Computed values

crystal, symmetry, lab value, theory, result
Sc4GeAsS2, P2/m, -, r2SCAN meta-GGA, energy above hull 10 meV/atom; cohesive energy 5.31 eV/atom; states at Fermi level 0.23 per eV per atom; unenhanced Sommerfeld coefficient 4.40 mJ/(mol K²); density 4.20 g/cm³
Sr2ScPt4Zn3, "P-4m2, no. 115", -, r2SCAN meta-GGA, energy above hull 47 meV/atom; cohesive energy 4.32 eV/atom; states at Fermi level 0.51 per eV per atom; unenhanced Sommerfeld coefficient 12.1 mJ/(mol K²); density 9.86 g/cm³; formation energy with spin-orbit coupling -0.812 eV/atom
Sc2V2C3, "C2/m, no. 12", -, r2SCAN meta-GGA, energy above hull 0.0 meV/atom; cohesive energy 6.41 eV/atom; states at Fermi level 0.52 per eV per atom; unenhanced Sommerfeld coefficient 8.61 mJ/(mol K²); density 4.40 g/cm³
Pb2YUO8, "Cmmm, no. 65", -, r2SCAN meta-GGA, energy above hull 94 meV/atom; cohesive energy 5.50 eV/atom; states at Fermi level 0.18 per eV per atom; unenhanced Sommerfeld coefficient 5.0 mJ/(mol K²); density 8.00 g/cm³; formation energy with spin-orbit coupling -2.314 eV/atom
TbCu4In, "F-43m, no. 216", -, r2SCAN meta-GGA, energy above hull 0.0 meV/atom; states at Fermi level 0.04 per eV per atom; unenhanced Sommerfeld coefficient 0.48 mJ/(mol K²); density 9.48 g/cm³
YNiSb2, "P4/nmm, no. 129", -, r2SCAN meta-GGA, energy above hull 73 meV/atom; cohesive energy 4.22 eV/atom; states at Fermi level 0.54 per eV per atom; unenhanced Sommerfeld coefficient 5.12 mJ/(mol K²); density 7.29 g/cm³; formation energy with spin-orbit coupling -0.753 eV/atom
FeSb2O6, "P42/mnm, no. 136", -, r2SCAN meta-GGA, energy above hull 16 meV/atom; cohesive energy 4.53 eV/atom; states at Fermi level 0.18 per eV per atom; unenhanced Sommerfeld coefficient 3.78 mJ/(mol K²); density 6.36 g/cm³; formation energy with spin-orbit coupling -1.545 eV/atom
Sr5ZnIn4, "P4/mmm, no. 123", -, r2SCAN meta-GGA, energy above hull 34 meV/atom; cohesive energy 2.47 eV/atom; states at Fermi level 0.56 per eV per atom; unenhanced Sommerfeld coefficient 13.1 mJ/(mol K²); density 4.90 g/cm³
ScNi2RuB, "P4/mmm, no. 123", -, r2SCAN meta-GGA, energy above hull 30 meV/atom; cohesive energy 5.68 eV/atom; states at Fermi level 0.11 per eV per atom; unenhanced Sommerfeld coefficient 1.30 mJ/(mol K²); density 7.45 g/cm³
MgTi2Co2, "P4/mbm, no. 127", -, r2SCAN meta-GGA, energy above hull 184 meV/atom; cohesive energy 4.25 eV/atom; states at Fermi level 0.60 per eV per atom; unenhanced Sommerfeld coefficient 7.10 mJ/(mol K²); density 5.50 g/cm³
ScNb2Zn6, "P6/mmm, no. 191", -, r2SCAN meta-GGA, energy above hull 108 meV/atom; cohesive energy 3.04 eV/atom; states at Fermi level 0.53 per eV per atom; unenhanced Sommerfeld coefficient 11.25 mJ/(mol K²); density 7.32 g/cm³
Ti2RuAl, P4/mmm, -, r2SCAN meta-GGA, energy above hull 92 meV/atom; cohesive energy 5.36 eV/atom; states at Fermi level 0.69 per eV per atom; unenhanced Sommerfeld coefficient 6.48 mJ/(mol K²); density 6.14 g/cm³
Y3MgN, "R-3c, no. 167", -, r2SCAN meta-GGA, energy above hull 0.0 meV/atom; cohesive energy 4.60 eV/atom; states at Fermi level 0.51 per eV per atom; unenhanced Sommerfeld coefficient 6.00 mJ/(mol K²); density 4.37 g/cm³
Cr4Mn2Zn3N3, C2/c, -, r2SCAN meta-GGA, energy above hull 67 meV/atom; cohesive energy 3.68 eV/atom; states at Fermi level 0.29 per eV per atom; unenhanced Sommerfeld coefficient 8.3 mJ/(mol K²); density 6.63 g/cm³
IrCu3, "P4/nmm, no. 129", -, r2SCAN meta-GGA, energy above hull 36 meV/atom; cohesive energy 4.67 eV/atom; states at Fermi level 0.38 per eV per atom; unenhanced Sommerfeld coefficient 3.56 mJ/(mol K²); density 12.97 g/cm³; formation energy with spin-orbit coupling 0.034 eV/atom
MgZr2, "C2/m, no. 12", -, r2SCAN meta-GGA, energy above hull 31 meV/atom; cohesive energy 4.35 eV/atom; states at Fermi level 0.84 per eV per atom; unenhanced Sommerfeld coefficient 5.97 mJ/(mol K²); density 5.00 g/cm³
HoRh2B2C, "I4/mmm, no. 139", -, r2SCAN meta-GGA, energy above hull 3 meV/atom; states at Fermi level 0.33 per eV per atom; unenhanced Sommerfeld coefficient 4.68 mJ/(mol K²); density 9.21 g/cm³
Sc3RuIr2Ge3, Amm2, -, r2SCAN meta-GGA, energy above hull 6 meV/atom; cohesive energy 5.89 eV/atom; states at Fermi level 0.34 per eV per atom; unenhanced Sommerfeld coefficient 7.20 mJ/(mol K²); density 9.47 g/cm³; formation energy with spin-orbit coupling -0.960 eV/atom
SrMn2B6, "Immm, no. 71", -, r2SCAN meta-GGA, energy above hull 83 meV/atom; cohesive energy 5.44 eV/atom; states at Fermi level 0.19 per eV per atom; unenhanced Sommerfeld coefficient 4.14 mJ/(mol K²); density 5.03 g/cm³
AuAsO3, C2/m, -, r2SCAN meta-GGA, energy above hull 57 meV/atom; cohesive energy 3.79 eV/atom; states at Fermi level 0.03 per eV per atom; unenhanced Sommerfeld coefficient 0.35 mJ/(mol K²); density 8.29 g/cm³; formation energy with spin-orbit coupling -0.824 eV/atom
La6Sn2GeTe3, C2/m, -, r2SCAN+rVV10, energy above hull 28 meV/atom; cohesive energy 5.09 eV/atom; states at Fermi level 0.15 per eV per atom; unenhanced Sommerfeld coefficient 4.2 mJ/(mol K²); density 6.18 g/cm³; formation energy with spin-orbit coupling -1.440 eV/atom
Fe4NiIr7, "P-3m1, no. 164", -, r2SCAN meta-GGA, energy above hull 91 meV/atom; cohesive energy 6.15 eV/atom; states at Fermi level 0.91 per eV per atom; unenhanced Sommerfeld coefficient 25.8 mJ/(mol K²); density 16.82 g/cm³; formation energy with spin-orbit coupling -0.063 eV/atom
gadolinium tritelluride (GdTe3), "Cmcm, no. 63", "formation enthalpy -385.9 kJ/mol (298 K, EMF of concentration cells against a GdTe electrode)", r2SCAN+rVV10, energy above hull 0.0 meV/atom; cohesive energy 4.04 eV/atom; states at Fermi level 0.20 per eV per atom; unenhanced Sommerfeld coefficient 1.88 mJ/(mol K²); density 7.40 g/cm³; formation energy with spin-orbit coupling -1.086 eV/atom
Ti4Ni15Cu, "P4/mmm, no. 123", -, r2SCAN meta-GGA, energy above hull 19 meV/atom; cohesive energy 4.97 eV/atom; states at Fermi level 0.34 per eV per atom; unenhanced Sommerfeld coefficient 16.2 mJ/(mol K²); density 8.38 g/cm³
CsV2I8, "P-1, no. 2", -, r2SCAN+U+rVV10, energy above hull 108 meV/atom; states at Fermi level 0.58 per eV per atom; unenhanced Sommerfeld coefficient 15.0 mJ/(mol K²); density 4.48 g/cm³; formation energy with spin-orbit coupling -0.655 eV/atom
Co6NiRh, "P-6m2, no. 187", -, r2SCAN meta-GGA, energy above hull 31 meV/atom; cohesive energy 4.79 eV/atom; states at Fermi level 0.83 per eV per atom; unenhanced Sommerfeld coefficient 15.68 mJ/(mol K²); density 9.59 g/cm³
Li4La3Ge4, Immm, -, r2SCAN meta-GGA, energy above hull 0.0 meV/atom; cohesive energy 3.82 eV/atom; states at Fermi level 0.28 per eV per atom; unenhanced Sommerfeld coefficient 7.3 mJ/(mol K²); density 5.15 g/cm³
AgZn2In2, "P4/mbm, no. 127", -, r2SCAN meta-GGA, energy above hull 115 meV/atom; cohesive energy 2.05 eV/atom; states at Fermi level 0.30 per eV per atom; unenhanced Sommerfeld coefficient 3.55 mJ/(mol K²); density 7.85 g/cm³
Ta10Nb3, P-1, -, r2SCAN meta-GGA, energy above hull 5 meV/atom; cohesive energy 7.61 eV/atom; states at Fermi level 1.25 per eV per atom; unenhanced Sommerfeld coefficient 38.4 mJ/(mol K²); density 14.79 g/cm³; formation energy with spin-orbit coupling -0.005 eV/atom
Ag3ZnGa12, "P4/mmm, no. 123", -, r2SCAN meta-GGA, energy above hull 149 meV/atom; cohesive energy 2.62 eV/atom; states at Fermi level 0.36 per eV per atom; unenhanced Sommerfeld coefficient 13.6 mJ/(mol K²); density 7.29 g/cm³
TiTa2W3, "P4/mmm, no. 123", -, r2SCAN meta-GGA, energy above hull 84 meV/atom; cohesive energy 7.43 eV/atom; states at Fermi level 1.05 per eV per atom; unenhanced Sommerfeld coefficient 14.82 mJ/(mol K²); density 16.1 g/cm³; formation energy with spin-orbit coupling -0.011 eV/atom
Ni4Rh3B4, "Immm, no. 71", -, r2SCAN meta-GGA, energy above hull 94 meV/atom; cohesive energy 5.67 eV/atom; states at Fermi level 0.54 per eV per atom; unenhanced Sommerfeld coefficient 13.9 mJ/(mol K²); density 9.24 g/cm³